Calculated properties

Task: estimate the rMS-RPBEl result for tetragonal Na2FeH4 (space group I4/mmm, No. 139) (remark: doubtful: the cell isn't fully relaxed).
Answer: largest spin moment on one atom 0.000 μB

Task: estimate the HSE06 result for orthorhombic CuCrO2 (space group Cmcm, No. 63) (under 4.5 GPa).
Answer: largest spin moment on one atom 2.823 μB
In the lab, CuCrO2 (R-3m) shows an ordered moment of 2.8 μB (for Cr, give or take 0.2, the largest moment of an elliptical helix, at 5 K, by neutron diffraction, on a single crystal).

Q: What does rVV10 give for hexagonal NdHI2 (space group P63/mmc, No. 194)?
A: The largest spin moment on one atom is 2.896 μB.

Task: estimate the PBEsol+SOC result for orthorhombic CsNiO2 (space group Cmcm, No. 63) (spin-polarized, FM).
Answer: largest spin moment on one atom 0.603 μB and largest orbital moment on one atom, in size 0.064 μB

Task: estimate the revM06 result for hexagonal Na3Eu3Sb2Bi (space group P-62m, No. 189).
Answer: largest spin moment on one atom 6.837 μB

Q: What does r2SCAN give for a molybdenum-for-tantalum substitution in orthorhombic Y3TaO7 (space group Cmcm, No. 63) (1-in-4 replacement) (remark: doubtful)?
A: The largest spin moment on one atom is 0.601 μB.

Task: estimate the HISS result for triclinic FeRh2S4 (space group P-1, No. 2) (remark: doubtful: the result may owe much to the strain of another method's geometry).
Answer: largest spin moment on one atom 1.747 μB

Q: What does HISS give for a (10-10)-oriented rhombohedral MnHfF6 surface (space group R-3, No. 148) (slab thickness = 6.7 Å)?
A: The largest spin moment on one atom is 4.486 μB.